Simulation summary

## Ba2MgAs2 (Cmc2_1)
r2SCAN+rVV10 results
heat capacity at constant volume (50 K): 53.5 J/(mol K)
heat capacity at constant volume (100 K): 93.0 J/(mol K)
heat capacity at constant volume (200 K): 114.5 J/(mol K)
heat capacity at constant volume (298 K): 120.0 J/(mol K)
heat capacity at constant volume (600 K): 123.5 J/(mol K)
heat capacity at constant volume (1000 K): 124.5 J/(mol K)

## AuSb2F12 (P-1)
r2SCAN+rVV10 results
heat capacity at constant volume (50 K): 84 J/(mol K)
heat capacity at constant volume (100 K): 165 J/(mol K)
heat capacity at constant volume (200 K): 258 J/(mol K)
heat capacity at constant volume (298 K): 304 J/(mol K)
heat capacity at constant volume (600 K): 352 J/(mol K)
heat capacity at constant volume (1000 K): 366 J/(mol K)

## BaGe2O5 (Cmce)
r2SCAN results
heat capacity at constant volume (50 K): 22.4 J/(mol K)
heat capacity at constant volume (100 K): 60.0 J/(mol K)
heat capacity at constant volume (200 K): 116.8 J/(mol K)
heat capacity at constant volume (298 K): 148.8 J/(mol K)
heat capacity at constant volume (600 K): 183.2 J/(mol K)
heat capacity at constant volume (1000 K): 193.6 J/(mol K)

## Mg6ZrS8 (Fm-3m)
r2SCAN results
heat capacity at constant volume (50 K): 54 J/(mol K)
heat capacity at constant volume (100 K): 178 J/(mol K)
heat capacity at constant volume (200 K): 302 J/(mol K)
heat capacity at constant volume (298 K): 338 J/(mol K)
heat capacity at constant volume (600 K): 364 J/(mol K)
heat capacity at constant volume (1000 K): 370 J/(mol K)

## CrNbO4 (C2/m)
r2SCAN+U results
heat capacity at constant volume (50 K): 9.0 J/(mol K)
heat capacity at constant volume (100 K): 36.0 J/(mol K)
heat capacity at constant volume (200 K): 82.8 J/(mol K)
heat capacity at constant volume (298 K): 108.6 J/(mol K)
heat capacity at constant volume (600 K): 136.2 J/(mol K)
heat capacity at constant volume (1000 K): 144.6 J/(mol K)

## NaAgO (I4/mmm)
r2SCAN results
heat capacity at constant volume (50 K): 19.5 J/(mol K)
heat capacity at constant volume (100 K): 37.8 J/(mol K)
heat capacity at constant volume (200 K): 57.3 J/(mol K)
heat capacity at constant volume (298 K): 65.1 J/(mol K)
heat capacity at constant volume (600 K): 72.0 J/(mol K)
heat capacity at constant volume (1000 K): 73.8 J/(mol K)

## BaMn(AsO4)2 (C2/m)
r2SCAN+U results
heat capacity at constant volume (50 K): 40 J/(mol K)
heat capacity at constant volume (100 K): 94 J/(mol K)
heat capacity at constant volume (200 K): 172 J/(mol K)
heat capacity at constant volume (298 K): 216 J/(mol K)
heat capacity at constant volume (600 K): 270 J/(mol K)
heat capacity at constant volume (1000 K): 288 J/(mol K)

## Cd2Ge2AsP3 (C2)
r2SCAN results
heat capacity at constant volume (50 K): 56.0 J/(mol K)
heat capacity at constant volume (100 K): 108.0 J/(mol K)
heat capacity at constant volume (200 K): 161.6 J/(mol K)
heat capacity at constant volume (298 K): 180.8 J/(mol K)
heat capacity at constant volume (600 K): 194.4 J/(mol K)
heat capacity at constant volume (1000 K): 197.6 J/(mol K)

## SrCaLaSbO6 (Pc)
r2SCAN results
heat capacity at constant volume (50 K): 36 J/(mol K)
heat capacity at constant volume (100 K): 91 J/(mol K)
heat capacity at constant volume (200 K): 165 J/(mol K)
heat capacity at constant volume (298 K): 201 J/(mol K)
heat capacity at constant volume (600 K): 235 J/(mol K)
heat capacity at constant volume (1000 K): 244 J/(mol K)

## CaMg6ZnO8 (P4/mmm)
r2SCAN results
heat capacity at constant volume (50 K): 18 J/(mol K)
heat capacity at constant volume (100 K): 96 J/(mol K)
heat capacity at constant volume (200 K): 240 J/(mol K)
heat capacity at constant volume (298 K): 310 J/(mol K)
heat capacity at constant volume (600 K): 373 J/(mol K)
heat capacity at constant volume (1000 K): 389 J/(mol K)

## CaIn2P2 (P6_3/mmc)
r2SCAN results
heat capacity at constant volume (50 K): 35.5 J/(mol K)
heat capacity at constant volume (100 K): 74.0 J/(mol K)
heat capacity at constant volume (200 K): 106.5 J/(mol K)
heat capacity at constant volume (298 K): 115.5 J/(mol K)
heat capacity at constant volume (600 K): 122.5 J/(mol K)
heat capacity at constant volume (1000 K): 124.0 J/(mol K)

## Cr (Im-3m)
r2SCAN results
heat capacity at constant volume (50 K): 2.0 J/(mol K)
heat capacity at constant volume (100 K): 10.5 J/(mol K)
heat capacity at constant volume (200 K): 19.6 J/(mol K)
heat capacity at constant volume (298 K): 22.3 J/(mol K)
heat capacity at constant volume (600 K): 24.3 J/(mol K)
heat capacity at constant volume (1000 K): 24.7 J/(mol K)
observed: heat capacity = 5.55 cal/(mol K) (298.16 K)

## EuIrGe2 (Cmcm)
r2SCAN results
heat capacity at constant volume (50 K): 42.4 J/(mol K)
heat capacity at constant volume (100 K): 73.6 J/(mol K)
heat capacity at constant volume (200 K): 91.2 J/(mol K)
heat capacity at constant volume (298 K): 96.0 J/(mol K)
heat capacity at constant volume (600 K): 98.8 J/(mol K)
heat capacity at constant volume (1000 K): 99.6 J/(mol K)

## cotunnite-type EuCl2
r2SCAN+rVV10 results
heat capacity at constant volume (50 K): 29.1 J/(mol K)
heat capacity at constant volume (100 K): 54.0 J/(mol K)
heat capacity at constant volume (200 K): 68.4 J/(mol K)
heat capacity at constant volume (298 K): 71.7 J/(mol K)
heat capacity at constant volume (600 K): 74.1 J/(mol K)
heat capacity at constant volume (1000 K): 74.4 J/(mol K)
observed: heat capacity = 75.21 J/(mol K) (298 K, adiabatic calorimetry)

## AgMn2GeTe4 (I-42m)
r2SCAN+rVV10 results
heat capacity at constant volume (50 K): 96.8 J/(mol K)
heat capacity at constant volume (100 K): 154.4 J/(mol K)
heat capacity at constant volume (200 K): 185.6 J/(mol K)
heat capacity at constant volume (298 K): 192.8 J/(mol K)
heat capacity at constant volume (600 K): 197.6 J/(mol K)
heat capacity at constant volume (1000 K): 199.2 J/(mol K)

## TlTbS2 (R-3m)
r2SCAN+rVV10 results
heat capacity at constant volume (50 K): 40.4 J/(mol K)
heat capacity at constant volume (100 K): 68.4 J/(mol K)
heat capacity at constant volume (200 K): 89.2 J/(mol K)
heat capacity at constant volume (298 K): 94.4 J/(mol K)
heat capacity at constant volume (600 K): 98.4 J/(mol K)
heat capacity at constant volume (1000 K): 99.2 J/(mol K)

## Nb4N5 (I4/m)
r2SCAN results
heat capacity at constant volume (50 K): 22.5 J/(mol K)
heat capacity at constant volume (100 K): 65.7 J/(mol K)
heat capacity at constant volume (200 K): 129.6 J/(mol K)
heat capacity at constant volume (298 K): 167.4 J/(mol K)
heat capacity at constant volume (600 K): 207.0 J/(mol K)
heat capacity at constant volume (1000 K): 217.8 J/(mol K)

## ScNi2Si3 (I4/mmm)
r2SCAN results
heat capacity at constant volume (50 K): 16.8 J/(mol K)
heat capacity at constant volume (100 K): 61.2 J/(mol K)
heat capacity at constant volume (200 K): 111.0 J/(mol K)
heat capacity at constant volume (298 K): 129.6 J/(mol K)
heat capacity at constant volume (600 K): 144.0 J/(mol K)
heat capacity at constant volume (1000 K): 147.6 J/(mol K)

## NdMgSi2 (I41/amd)
r2SCAN results
heat capacity at constant volume (50 K): 20.0 J/(mol K)
heat capacity at constant volume (100 K): 51.2 J/(mol K)
heat capacity at constant volume (200 K): 80.0 J/(mol K)
heat capacity at constant volume (298 K): 89.6 J/(mol K)
heat capacity at constant volume (600 K): 97.2 J/(mol K)
heat capacity at constant volume (1000 K): 98.8 J/(mol K)

## C14H26CoO6 (P-1)
r2SCAN+rVV10 results
heat capacity at constant volume (50 K): 89 J/(mol K)
heat capacity at constant volume (100 K): 202 J/(mol K)
heat capacity at constant volume (200 K): 334 J/(mol K)
heat capacity at constant volume (298 K): 432 J/(mol K)
heat capacity at constant volume (600 K): 691 J/(mol K)
heat capacity at constant volume (1000 K): 879 J/(mol K)

## ZrSi2-type HfGe2
r2SCAN results
heat capacity at constant volume (50 K): 21.9 J/(mol K)
heat capacity at constant volume (100 K): 50.1 J/(mol K)
heat capacity at constant volume (200 K): 66.9 J/(mol K)
heat capacity at constant volume (298 K): 71.1 J/(mol K)
heat capacity at constant volume (600 K): 73.8 J/(mol K)
heat capacity at constant volume (1000 K): 74.4 J/(mol K)

## ordered BaTe0.2S0.8 (C2/m)
r2SCAN+rVV10 results
heat capacity at constant volume (50 K): 22.4 J/(mol K)
heat capacity at constant volume (100 K): 38.4 J/(mol K)
heat capacity at constant volume (200 K): 46.4 J/(mol K)
heat capacity at constant volume (298 K): 48.2 J/(mol K)
heat capacity at constant volume (600 K): 49.4 J/(mol K)
heat capacity at constant volume (1000 K): 49.8 J/(mol K)

## AlCrS3 (Cmc21)
r2SCAN+rVV10 results
heat capacity at constant volume (50 K): 15.0 J/(mol K)
heat capacity at constant volume (100 K): 48.0 J/(mol K)
heat capacity at constant volume (200 K): 89.5 J/(mol K)
heat capacity at constant volume (298 K): 106.0 J/(mol K)
heat capacity at constant volume (600 K): 119.5 J/(mol K)
heat capacity at constant volume (1000 K): 123.0 J/(mol K)

## Cu3Nb2O8 (P-1)
r2SCAN results
heat capacity at constant volume (50 K): 36 J/(mol K)
heat capacity at constant volume (100 K): 104 J/(mol K)
heat capacity at constant volume (200 K): 199 J/(mol K)
heat capacity at constant volume (298 K): 250 J/(mol K)
heat capacity at constant volume (600 K): 300 J/(mol K)
heat capacity at constant volume (1000 K): 316 J/(mol K)